Ir₃Ni₄ (Imm2) was studied in PBEsol+DMFT, where its electronic specific-heat coefficient γ equals 35.504 mJ/(mol K²).
Within PBEsol+DMFT, Co₃Al₂ (R-3m) (uniaxial [0001] strain of +1.6%) is found to have an electronic specific-heat coefficient γ of 50.70 mJ/(mol K²).
VWS₄ (Amm2) (fixed NbWS₄ cell) was studied in PBEsol+DMFT, where its electronic specific-heat coefficient γ equals 13.014 mJ/(mol K²).
Within PBEsol+DMFT, RhPtAl₂ (I4/mmm) is found to have an electronic specific-heat coefficient γ of 2.528 mJ/(mol K²).
IrRh₂Co₄ (C2/m) was studied in PBEsol+DMFT, where its electronic specific-heat coefficient γ equals 68.572 mJ/(mol K²).
Co₂ZnSi (P4/mmm) was studied in PBEsol+DMFT, where its electronic specific-heat coefficient γ equals 7.844 mJ/(mol K²).
Within PBEsol+DMFT, Ru₅CoNi (R3m) is found to have an electronic specific-heat coefficient γ of 37.786 mJ/(mol K²).
CoNiW₂P₄ (P-3m1) (strained +1.5% in shear between [0001] and [1-100]) was studied in PBEsol+DMFT, where its electronic specific-heat coefficient γ equals 7.464 mJ/(mol K²).
Within PBEsol+DMFT, VP2S6 (R3) is found to have an electronic specific-heat coefficient γ of 65.709 mJ/(mol K²).
Within PBEsol+DMFT, YRuZnSi₂ (I-4m2) is found to have an electronic specific-heat coefficient γ of 9.855 mJ/(mol K²).
Within PBEsol+DMFT, VTa₂SiC₄ (R3m) is found to have an electronic specific-heat coefficient γ of 8.016 mJ/(mol K²).
As measured, MoP (P-6m2) has a Sommerfeld coefficient of 2.38 mJ/(mol K²) (from the heat capacity, on a single crystal). MoP (P63/mmc) was studied in PBEsol+DMFT, where its electronic specific-heat coefficient γ equals 2.288 mJ/(mol K²).
Within PBEsol+DMFT, Nb₄SiCN₂ (Pmm2) is found to have an electronic specific-heat coefficient γ of 7.456 mJ/(mol K²).
Within PBEsol+DMFT, NbInSn (Cmcm) is found to have an electronic specific-heat coefficient γ of 3.060 mJ/(mol K²).
Ti₂Cu₃ (I4/mmm) was studied in PBEsol+DMFT, where its electronic specific-heat coefficient γ equals 19.720 mJ/(mol K²).
A slab cut parallel to the (0001) plane of CoNi₃Cu₂ (≈12 Å thick, Ni → Ru substitution at the outermost Ni sites) was studied in PBEsol+DMFT, where its electronic specific-heat coefficient γ equals 76.62 mJ/(mol K²).
Within PBEsol+DMFT, K₂ZrRuO₆ (Amm2) is found to have an electronic specific-heat coefficient γ of 8.20 mJ/(mol K²).
Within PBEsol+DMFT, LaScNi₂Sn₂ (P-3m1) (at 3 GPa) is found to have an electronic specific-heat coefficient γ of 7.056 mJ/(mol K²).
NbAl (I41/amd) was studied in PBEsol+DMFT, where its electronic specific-heat coefficient γ equals 2.030 mJ/(mol K²).
Within PBEsol+DMFT, rutile niobium dioxide (NbO2) (P4₂/mnm) is found to have an electronic specific-heat coefficient γ of 4.203 mJ/(mol K²).
VNi2Si3 (P-4m2) was studied in PBEsol+DMFT, where its electronic specific-heat coefficient γ equals 13.872 mJ/(mol K²).
Measurements on CoSi2 (Fm-3m) find a Sommerfeld coefficient of 3.69 mJ/(mol K²) (low-temperature specific heat). Within PBEsol+DMFT, fluorite-type cobalt disilicide (CoSi2) is found to have an electronic specific-heat coefficient γ of 2.604 mJ/(mol K²).
Within PBEsol+DMFT, Fe3Rh5 (P4/mmm) is found to have an electronic specific-heat coefficient γ of 102.96 mJ/(mol K²).
Within PBEsol+DMFT, NbSnS₂Se₂ (P-3m1) (biaxial ε∥ = +0.5%, (0001) plane) is found to have an electronic specific-heat coefficient γ of 7.050 mJ/(mol K²).
V₂Co₄PtGeSi₄ (I4mm) was studied in PBEsol+DMFT, where its electronic specific-heat coefficient γ equals 38.15 mJ/(mol K²).
Within PBEsol+DMFT, Sc₂PdAg (P4/mmm) is found to have an electronic specific-heat coefficient γ of 7.476 mJ/(mol K²).
Within PBEsol+DMFT, a (101) film of Mg3RhAg2 (about 9 Å thick (on the ordered crystal's own axes), with Au for the outermost Ag) is found to have an electronic specific-heat coefficient γ of 5.916 mJ/(mol K²).
ErNiGa5 (P4/mmm) was studied in PBEsol+DMFT, where its electronic specific-heat coefficient γ equals 5.922 mJ/(mol K²).
Within PBEsol+DMFT, VCu₂ (Cmcm) is found to have an electronic specific-heat coefficient γ of 16.338 mJ/(mol K²).
Within PBEsol+DMFT, Ta₄Mn (I4/m) is found to have an electronic specific-heat coefficient γ of 10.520 mJ/(mol K²).
ZrNb₂CrC₄ (R3m) was studied in PBEsol+DMFT, where its electronic specific-heat coefficient γ equals 33.808 mJ/(mol K²).
Ta3NbFe4Co4Ga4 (P-43m) (-1.5% biaxial strain in the (111) plane) was studied in PBEsol+DMFT, where its electronic specific-heat coefficient γ equals 91.09 mJ/(mol K²).